First-principles data

crystal; symmetry; system; theory; volume [Å³/atom]; expt.
Rb2SnH5F; #107; -; SevenNet-0 (machine-learned potential); 18; -
MoPt2Ge3; #26; -; DFT-r2SCAN; 16; -
Mg3Pd3Zn2; #71; -; DFT-r2SCAN; 15; -
Heusler Ni2MnSn; -; -; DFT-r2SCAN; 14; volume = 13.91 Å³/atom (diffraction)
MnRuPt6; #12; -; DFT-r2SCAN; 15; -
Co2Mn2VO6(PO4); C2; -; r2SCAN+U; 11; -
LaY4Se6; #63; -; r2SCAN+rVV10; 25; -
Ti2W2CoAl7; #44; -; EAM (force field); 16; -
FeSi16C15; #8; -; DFT-r2SCAN; 11; -
KHgTlSe; F-43m; -; r2SCAN+rVV10; 29; -
Pd5Sn7; #107; -1.5% uniaxial strain parallel to [100]; DFT-PBEsol; 21; -
Li2CdGeSe2Te2; #39; -; DFT-PBEsol; 27; -
CsHgAlTe3; #14; -; DFT-r2SCAN; 42; -
ordered Hg0.25Mg0.75Te; #25; -; WC; 34; -
Pt2B; Pnnm; -; HSE12; 13; -
Sc3CuZnCd2Si2; #38; -; SevenNet-l3i5 (machine-learned potential); 18; -
GdCl3; Cmcm; -; r2SCAN+rVV10; 24; GdCl3 (P63/m): volume = 24.09 Å³/atom (diffraction)
rocksalt lanthanum antimonide; -; -; vdW-DF2; 38; volume = 34.35 Å³/atom (diffraction)
C16H12F4N2O3S; #2; -; r2SCAN+rVV10; 10; -
Sr2Zn3Al4Sn; #115; -; DFT-r2SCAN; 22; -
Sm3InS; #62; -; r2SCAN+rVV10; 28; -
BaZn3O4; #13; -; r2SCAN+rVV10; 15; -
KSi2P3; #15; -; AM05; 22; volume = 22.44 Å³/atom (296 K, diffraction)
zircon-type scandium phosphate; -; -; HSE06+D3; 10; volume = 10.50 Å³/atom (diffraction)